Formula; Symmetry; Case; Method; Remark; Result; observed
rhombohedral manganese(II) oxide; R-3m, no. 166; -3.6% biaxial (0001) strain at constant perpendicular cell length; rigid-ion Morse (force field); doubtful; "energy relative to the unstrained cell 30.00 meV/atom; mean in-plane stress, positive in tension -13.28 GPa"; -
orthorhombic CdZnO₂; Pna2₁, no. 33; -; DFT (r2SCAN); -; "rms displacement along one axis at 298 K (Cd) 0.108 Å; rms displacement along one axis at 298 K (Zn) 0.096 Å; rms displacement along one axis at 298 K (O) 0.101 Å"; -
tetragonal Cu₂FeInSe₄; I-42m, no. 121; T = 300 K; DFT (r2SCAN); -; "lattice thermal conductivity within one 100 nm grain (a) 3.0 W/(m K); lattice thermal conductivity within one 100 nm grain (b) 3.0 W/(m K); lattice thermal conductivity within one 100 nm grain (c) 2.5 W/(m K)"; -
orthorhombic MoAlSi; Fdd2, no. 43; -; DFT (r2SCAN); -; "mean Bader charge (Mo) -0.74 e; mean Bader charge (Al) 1.72 e; mean Bader charge (Si) -0.97 e"; -
monoclinic TaTeBr₉; P2₁/m, no. 11; -; r2SCAN with spin–orbit coupling; -; "valence spin splitting 0.00 meV; valence spin splitting coefficient α 0.00 eV Å; conduction spin splitting 0.00 meV; conduction spin splitting coefficient α 0.00 eV Å"; -
MoO3; P63; -1.2% biaxial strain in the (10-10) plane; hybrid DFT (HSE06); -; theoretical band gap 3.50 eV; unstrained MoO3 (orthorhombic alpha-MoO3, Pnma): band gap = 3.2 eV
chalcocyanite (copper sulfate); -; -; GW (G0W0@r2SCAN); -; "quasiparticle weight at valence top 0.67; quasiparticle weight at conduction bottom 0.64"; -
orthorhombic Na₃RhH₆; Pnma, no. 62; p-type transport; r2SCAN with spin–orbit coupling; The holes are so heavy that they may hop rather than move in bands, which the calculation assumes; "highest power factor over relaxation time (300 K) 1.5 ×10¹⁰ W/(m K² s); highest power factor over relaxation time (600 K) 1.1 ×10¹⁰ W/(m K² s); highest power factor over relaxation time (900 K) 1.5 ×10¹⁰ W/(m K² s)"; -
trigonal MgPd₃Pt₂; P-3m1, no. 164; in the MgPd₃Ag₂ lattice; rSCAN; -; density of states within about 0.2 eV of the Fermi level 0.863 states/eV per atom; -
Ag₃PSe₄(010) [Pmn2₁]/AlP(111)A [F-43m]; -; -; r2SCAN+rVV10 with HSE06 band edges; -; "valence offset (film less substrate) 0.0320 eV; conduction offset (film less substrate) -0.905 eV"; -
monoclinic SrLaMnNbO₆; Pc, no. 7; -; r2SCAN+U; -; "energy above hull 0.0 meV/atom; density 5.90 g/cm³"; -
triclinic C₁₂H₁₄ClN₅O₄; P-1, no. 2; -; r2SCAN+rVV10 shifted to the HSE06 gap; -; "refractive index at long wavelengths 1.74; electronic permittivity 3.03; refractive index at 589 nm 1.78; birefringence at long wavelengths 0.337; birefringence at 589 nm 0.389; Abbe number 23"; -
Fe4Zn; I4/m; -; r2SCAN with spin–orbit coupling; -; "magnetic anisotropy constant -1.17 MJ/m³; magnetic anisotropy energy -0.11 meV per magnetic atom; spin magnetisation 2.04 T"; -
tetragonal La₈Sb₅Se; I-4, no. 82; Mössbauer hyperfine parameters of 121Sb; r2SCAN+rVV10; -; mean isomer shift against InSb 1.31 mm/s; -
tetragonal ScPt₅Al; P4/mmm, no. 123; -; DFT (r2SCAN); -; "absorption of a small sphere in water (400 to 700 nm) 9.0 μm²/μm³; absorption of a small sphere in water (700 to 1350 nm) 4.6 μm²/μm³"; -
monoclinic AgBi₂; C2/m, no. 12; -; r2SCAN+rVV10; -; "electrons per atom (filled shells, Ag 4d) 9.8; band centre from the Fermi level (filled shells, Ag 4d) -5.04 eV; electrons per atom (filled shells, Bi 6s) 1.9; band centre from the Fermi level (filled shells, Bi 6s) -10.96 eV; electrons per atom (filled shells, Bi 6p) 3.2; band centre from the Fermi level (filled shells, Bi 6p) -2.96 eV"; -
monoclinic Al₅As₃Sb₂; Cm, no. 8; silicon dopant on an arsenic site (site 1 of 2), 1 out of 15; hybrid DFT (HSE06); doubtful; substitution energy 2.23 eV; -
ThH2-structured Pt₂Si(112)–Bi(0001) interface; -; -; r2SCAN+rVV10; -; "work of separation 1.25 J/m²; contact angle 0 degrees; spacing 2.59 Å"; -
orthorhombic Pd₅PtIn₆; Cmmm, no. 65; -; DFT (r2SCAN); -; resistivity times mean free path along worst axis 11.2 ×10⁻¹⁶ Ω m²; -
ZnIn2GeN4; I-42m; -; HSE06 with spin–orbit coupling; -; undoped Seebeck coefficient with scattering by density of states (900 K) -816 μV/K; -
orthorhombic TiNiSi; Pnma, no. 62; -; DFT (r2SCAN); -; "electrons per atom (filled shells, Ti 3d) 3.0; band centre from the Fermi level (filled shells, Ti 3d) -2.03 eV; electrons per atom (filled shells, Ni 3d) 8.8; band centre from the Fermi level (filled shells, Ni 3d) -2.63 eV; electrons per atom (filled shells, Si 3p) 3.3; band centre from the Fermi level (filled shells, Si 3p) -3.70 eV"; -
monoclinic Co₄Ni₃Ag; P2/m, no. 10; neutral antisite silver on the cobalt sublattice (next to 4 Ag, 6 Co and 2 Ni), 32-atom host supercell; r2SCAN+rVV10; -; "density of states within about 0.4 eV of the Fermi level 0.853 states/eV per atom; spin polarisation near the Fermi level -68.58 %; net spin moment of the cell 36.43 μB; largest spin moment on one atom 2.032 μB"; -
rhombohedral TaW₂Mo₃Co₇; R3m, no. 160; -; PET-OMat-S (machine-learned potential); -; "elastic constant C44 89.50 GPa; Poisson's ratio (Hill average) 0.296; longitudinal speed of sound in a polycrystal 5.505 km/s; transverse speed of sound in a polycrystal 2.961 km/s; elastic Debye temperature 419.7 K"; -
tetragonal BaSrTe₂; P4/mmm, no. 123; -; DFT (r2SCAN); -; theoretical band gap 2.05 eV; -
tetragonal magnesium boron nitride; P4/mmm, no. 123; (110)-oriented surface, terminated by Mg₃BN₃ over Mg₃BN₃, from the bulk band edges; DFT (r2SCAN); -; surface ionization energy 3.49 eV; -
monoclinic KCuMgS₂; P2/c, no. 13; -; DFT (r2SCAN); -; "electron mass (at 8° from [101]) 0.47 m_e; electron mass (at 14° from [10−1]) 0.83 m_e; electron mass (along b) 0.98 m_e"; -
monoclinic Y₂Cu₇Zn₃; P2/m, no. 10; -; DFT (r2SCAN); -; "permittivity at 633 nm (ε1) -14; permittivity at 633 nm (ε2) 8.1"; -
cubic antimony; Pm-3m, no. 221; (110)-oriented surface, terminated by Sb over Sb; r2SCAN+rVV10; -; surface energy 0.47 J/m²; -
tetragonal potassium hexachlorostannate; P4/mnc, no. 128; -; r2SCAN+rVV10; -; "energy above hull 0.0 meV/atom; cohesive energy 3.26 eV/atom; density 2.82 g/cm³; formation energy with spin-orbit coupling -1.791 eV/atom"; "K2SnCl6 (Fm-3m): density = 2.687 g/cm³ (specific gravity); K2SnCl6 (cubic, Fm-3m): formation enthalpy = -1.707 eV/atom"
cubic PtIn₆Ge₂O₉; Fm-3m, no. 225; -; DFT (r2SCAN); -; "mean on site force constant (Pt) 253 N/m; mean on site force constant (In) 155 N/m; mean on site force constant (Ge) 564 N/m; mean on site force constant (O) 210 N/m"; -
monoclinic Tl₂TeI₆; P2₁/c, no. 14; r2SCAN+rVV10 optimized structure; hybrid DFT (HSE06); -; theoretical least direct gap 2.16 eV; optical gap = 1.47 eV (optical)
tetragonal AuCu₂S₂; I4/mmm, no. 139; -; r2SCAN+rVV10; -; density of states within about 0.2 eV of the Fermi level 0.193 states/eV per atom; -